Simulation summary

crystal; space group; system; experiment; theory; remark; result
C6H2B2Cl2Se4; P-1; under an applied pressure of 2 GPa; -; DD-RSH-CAM; -; calculated smallest direct gap 4.766 eV
Mg2SnCdTe4; I-4; -; -; PBE0; -; "calculated smallest direct gap 2.670 eV; median energy of the optical transitions 5.056 eV"
WSSe; P3m1; -; WSSe (alloy, P63/mmc): optical gap 1.77 eV (1 layer, micro-photoluminescence peak); r²SCAN+D3(BJ); -; calculated smallest direct gap 0.787 eV
CdPbSTe; R3m; biaxially strained by -1.5% in the (0001) plane; -; HSE06; -; "calculated smallest direct gap 1.127 eV; energy relative to the unstrained cell 3.354 meV/atom; mean in-plane stress, positive in tension -1.389 GPa"
barium telluride; Pm-3m; -; -; HSE06; -; calculated smallest direct gap 1.716 eV
Sn3Pb3Se2Te4; C2/m; under biaxial strain of +3% in the (010) plane, other dimensions fixed; -; PBEsol; doubtful: the gap is so narrow that the bands may be crossed or inverted; calculated smallest direct gap 0.120 eV
Cd2Cs2SPo2; C2/m; uniaxial [001] strain of +2%; -; LDA; -; calculated smallest direct gap 0.942 eV
AlInSc2N4; Cmmm; biaxially strained by -2% in the (100) plane; -; r²SCAN0; -; calculated smallest direct gap 2.937 eV